Calculations on substitutional Zr on the Y site (Zr(Y)) in Y(SeO3)F (space group P21/m, no. 11) with r2SCAN with HSE06 band edges yield a ZPL for capture of a valence-band hole (initial charge state 0) of 3.55 eV, a Franck-Condon shift dFC for capture of a hole by a center of charge 0 of 2.33 eV, a ⟨ħω⟩ (h⁺ capture, initial q = 0) of 42 meV, a lower-bound Huang-Rhys factor for capture of a hole by the defect with charge 0 of 55.9, a classical barrier for nonradiative hole capture in charge state 0 of 0.16 eV and an Eem (radiative h⁺ capture, initial charge 0) of 1.23 eV.

Calculations on PmNpO4 (space group P4/mbm) with r2SCAN shifted to the HSE06 gap yield a n∞ of 2.16, an ε_inf of 4.68, a 589 nm refractive index of 2.23, a long-wavelength birefringence of 0.017, a birefringence at 589 nm of 0.032 and a V-number of 23.

With r2SCAN meta-GGA, we obtain for a PdIn/zinc telluride (001) Schottky contact an interfacial energy σ of 0.759 J m⁻².

With r2SCAN with HSE06 band edges, we obtain for a H interstitial (H(i)) in double perovskite Ca2MgWO6 (optimal growth conditions for forming the defect) (remark: further charges may be stable) a ΔEf(q = +1) with the Fermi energy at the VBM of -2.00 eV, a ΔEf(q = 0) with the Fermi energy at the VBM of 1.81 eV and a ΔEf(q = -1) with the Fermi energy at the VBM of 6.88 eV.

Calculations on Na2SrEuF8 (space group I-4m2, no. 119) with r2SCAN shifted to the HSE06 gap yield a computed absorption onset relative to the band gap of 0.25 eV, a direct absorption edge (α = 10 μm⁻¹) of 0.86 eV, an α at 589 nm (direct transitions only) of 9.5 per μm and a η_max of an ideal 0.5 μm thick solar cell (direct transitions only) of 14.6 %.

With r2SCAN meta-GGA, we obtain for Be on Ge(001) an interfacial energy σ of 1.57 J m⁻².

With r2SCAN+rVV10 and r2SCAN, we obtain for ZnBeTe2 (space group P-4m2, no. 115) a wavenumber of the most intense Raman band of 76 cm-1, a strongest Raman peak area as % of total spectral area of 54, a differential Raman cross section per unit volume of the strongest line of 820 ×10⁻⁹ per cm per sr, a total Raman scattering efficiency of 1500 ×10⁻⁹ per cm per sr and a Tr(ε∞)/3 of 7.36.

With GGA-PBEsol, we obtain for Co4Al3Ga (space group P4/mmm) (at 10 GPa) a lattice constant a of 2.785 Å, a lattice constant c of 11.12 Å, a mass density of 7.438 g cm⁻³, a mean NN distance of 2.409 Å and an avg. NN distance at the Ga site (8 neighbors) of 2.412 Å.

Calculations on C6H14Cl5MoN2O2 (space group P-1, no. 2) with r2SCAN+rVV10 yield a ΔEf of -0.5 eV atom⁻¹.

Calculations on TiTeSe4 (space group C2/m, no. 12) with r2SCAN+rVV10 yield a stiffness matrix element C44 of 41.3 GPa, a stiffness matrix element C55 of 11.4 GPa, a stiffness matrix element C66 of 5.4 GPa, a stiffness matrix element C15 of -0.3 GPa, a stiffness matrix element C25 of -2.0 GPa and a stiffness matrix element C35 of -14.7 GPa.

With r2SCAN meta-GGA, we obtain for rock-salt VC (space group Fm-3m, no. 225) an ε2 at 0.5 eV excluding the intraband (Drude) term of 7.8, an ε2 at 0.75 eV excluding the intraband (Drude) term of 7.2, an ε2 at 1 eV excluding the intraband (Drude) term of 6.5, an ε2 at 1.25 eV excluding the intraband (Drude) term of 10, an ε2 at 1.5 eV excluding the intraband (Drude) term of 15 and an ε2 at 2 eV excluding the intraband (Drude) term of 21.

Calculations on Ca3(BO3)As (space group P63/mmc, no. 194) with r2SCAN meta-GGA yield a phonon cutoff frequency of 1364 cm-1, a highest long-wavelength LO phonon frequency ωLO of 1342 cm-1, a phonon band centre of 380 cm-1, a Debye temperature from the mean phonon frequency of 728 K, a widest gap in the phonon density of states of 298 cm-1 and an energy of zero-point lattice vibrations of 70.6 meV/atom.

Measurements on CrCl3 (C2/m) find an optical gap of 3.1 eV (monoclinic layered, optical transmission). With G0W0@r2SCAN+U, we obtain for CrCl3 (space group C2/m, no. 12) (using the Hubbard-U-corrected r2SCAN-rVV10 structure) a computed smallest direct band-gap energy Eg,dir of 4.38 eV.

Calculations on CdBeSe2 (space group Cm, no. 8) with r2SCAN meta-GGA yield a phonon cutoff frequency of 516 cm-1, a highest long-wavelength LO phonon frequency ωLO of 516 cm-1, a phonon band centre of 210 cm-1, a Debye temperature from the mean phonon frequency of 402 K, a widest gap in the phonon density of states of 129 cm-1 and an energy of zero-point lattice vibrations of 39.0 meV/atom.

Calculations on Cd8SnSi3O16 (space group C222, no. 21) with HSE06 hybrid DFT yield a computed VBM–CBM gap of 2.7 eV.

Calculations on C14H14B2CuN2O8S4 (space group P-1, no. 2) with r2SCAN+rVV10 yield a H–O nearest-neighbor distance of 0.97 Å, a N–H nearest-neighbor distance of 1.04 Å, a H–C nearest-neighbor distance of 1.08 Å, a C–O nearest-neighbor distance of 1.23 Å, a B–O nearest-neighbor distance of 1.35 Å and a nearest-neighbour C–C distance of 1.38 Å.

Calculations on P63/mmc Zr(10-10) on P63/mmc Mg(10-10), fit 2 with r2SCAN+rVV10 yield a W_sep of 2.29 J m⁻², a smallest cross-interface atomic separation of 3.02 Å and a work function difference (film minus the substrate) of 0.214 eV.

With r2SCAN meta-GGA, we obtain for Y2SiMoO8 (space group I-4, no. 82) (remark: without LO-TO splitting) a top zone-centre optical mode of 896 cm-1.

Measurements on MnAl (L1_0, P4/mmm) find a saturation magnetisation of 0.704 T. Measurements on MnAl (τ, P4/mmm) find an ordered moment of 1.94 μB (for Mn). With r2SCAN meta-GGA, we obtain for tau-MnAl a maximum local magnetic moment of 3.16 Bohr magnetons, a μ_0M_s of 0.00 T, an abs(P(EF)) of 0.00 % and an energy by which FM order is favored over the best competing order of -47 meV per magnetic atom.

Calculations on BiGa2IrO8 (space group Cmmm, no. 65) with r2SCAN meta-GGA yield a shear modulus μ of 94.6 GPa, a Young's modulus of 245 GPa, a Poisson's ratio of 0.30, a mass density of 8.34 g cm⁻³, a hydrostatic bulk modulus of 196 GPa and a universal anisotropy of 1.9.

With r2SCAN meta-GGA, we obtain for Ga2AlB2N5 (space group R3m, no. 160) a softest optical mode frequency at q = 0 (negative if unstable) of 102.7 cm-1.

Calculations on AuSn(0001) covered by nickel monosilicide (111) with r2SCAN+rVV10 yield a W_sep of 2.27 J m⁻², a smallest cross-interface atomic separation of 2.39 Å and a work function difference (film minus the substrate) of 0.04 eV.

With r2SCAN shifted to the HSE06 gap + SOC, we obtain for LaBiAl2O6 (space group Imm2) a refractive index along the a axis at 589 nm of 2.27, a refractive index at 589 nm for light polarized along b of 2.27 and a refractive index for 589 nm light polarised parallel to the c-axis of 2.22.

With r2SCAN+rVV10, we obtain for R-3m LiPb(11-20) on Fddd TiGe2(010) a W_sep of 1.22 J m⁻², a smallest cross-interface atomic separation of 2.57 Å and a work function difference (film minus the substrate) of -0.86 eV.